According to DFT (r2SCAN), C54 TiSi2 in Fddd has a states at the Fermi level per eV per atom of its element (Ti 3d) of 0.73 and a states at the Fermi level per eV per atom of its element (Si 3p) of 0.12.

At the r²SCAN+rVV10 level, ZnN4H8Cl2 in C2/m shows a quadrupole coupling size (N) of 4.42 MHz, a highest NQR line (N) of 4.39 MHz, a field gradient Vzz (Cl) of 5.02 ×10²¹ V/m², a field gradient's asymmetry (Cl) of 0.21, a quadrupole coupling size (Cl) of 9.91 MHz and a highest NQR line (Cl) of 4.99 MHz.

At the hybrid DFT (HSE06) level, CsZr2(AsO4)3 in R-3c shows a theoretical least direct gap of 6.65 eV, a density of 4.09 g/cm³ and an energy above competing phases of -42 meV/atom.

According to DFT (r2SCAN), Pb2Al2Si2O9 in Pbcn has an energy above hull of 0.0 meV/atom, a cohesive energy of 5.87 eV/atom, a density of 6.15 g/cm³ and a formation energy with spin-orbit coupling of -2.650 eV/atom.

At the r²SCAN with HSE06 band edges level, a sodium vacancy in Na2HfSi2O7 in P-1 (2i site at (0.24, 0.39, 0.11)) (remark: further charges may be stable) shows a zero phonon line (electron capture at charge 0) of 5.09 eV, a relaxation energy (electron capture at charge 0) of 1.62 eV, a mean phonon energy (electron capture at charge 0) of 68 meV, a lower bound on the Huang Rhys factor (electron capture at charge 0) of 23.7, a classical barrier to nonradiative capture (electron capture at charge 0) of 1.87 eV and an emission peak if radiative (electron capture at charge 0) of 3.47 eV.

According to DFT (r2SCAN), LiMnOTe in Pmma has a states at Fermi level with spin-orbit coupling of 0.22 per eV per atom.

At the DFT (r2SCAN) level, TiMnGe in P-62m shows an elastic constant (C11) of 211 GPa, an elastic constant (C12) of 52.1 GPa, an elastic constant (C13) of 83.0 GPa, an elastic constant (C33) of 171 GPa and an elastic constant (C44) of 94.0 GPa.

At the DFT (r2SCAN) level, Ca3Pa2ZrN6 in C2/m shows a mean Bader charge (Ca) of 1.40 e, a mean Bader charge (Pa) of 2.34 e, a mean Bader charge (Zr) of 2.12 e and a mean Bader charge (N) of -1.83 e.

At the DFT (r2SCAN) level, La8PtCu2 in C2/m shows an absorption of a small sphere in water (400 to 700 nm) of 20 μm²/μm³ and an absorption of a small sphere in water (700 to 1350 nm) of 3.8 μm²/μm³.

At the r²SCAN+rVV10 level, kermesite (Sb2OS2) shows an elastic constant (C11) of 44.5 GPa, an elastic constant (C12) of 14.4 GPa, an elastic constant (C13) of 9.4 GPa, an elastic constant (C22) of 85.2 GPa, an elastic constant (C23) of 11.5 GPa and an elastic constant (C33) of 45.2 GPa.

At the hybrid DFT (HSE06) level, Li on Sr's site in Sr2ZrO4 in Pbam shows a transition level above valence band (+1/0) of 0.62 eV, a transition level below conduction band (+1/0) of 4.49 eV, a transition level above valence band (0/-1) of 0.73 eV and a transition level below conduction band (0/-1) of 4.38 eV.

According to r²SCAN+rVV10, C20H32CoN6O12 in P-1 has a distance to the next valence band of its spin of 0.07 eV and a distance to the valence top of the other spin of 0.11 eV.

At the r²SCAN with HSE06 band edges level, a hydrogen interstitial defect in B2AsP in P-4m2 (Δμ at the growth limit of lowest defect ΔHf) shows a formation energy with Fermi level at valence band top (charge +1) of 2.33 eV, a formation energy with Fermi level at valence band top (charge 0) of 3.00 eV and a formation energy with Fermi level at valence band top (charge -1) of 4.59 eV.

Experimentally, unstrained AuAl2 (Fm-3m) has a volume of 18.00 Å³/atom (diffraction). According to DFT-PBEsol, purple plague (AuAl2) in Fm-3m (ε_biax = -2% in the (111) plane) has a volume of 17.7 Å³/atom.

According to r²SCAN and r²SCAN+rVV10, SnGe2F8 in C2/m has a static permittivity of 15.7.

At the rVV10 level, 1T-SnSe2 (remark: without LO-TO splitting) shows a top optical phonon of 221 cm-1.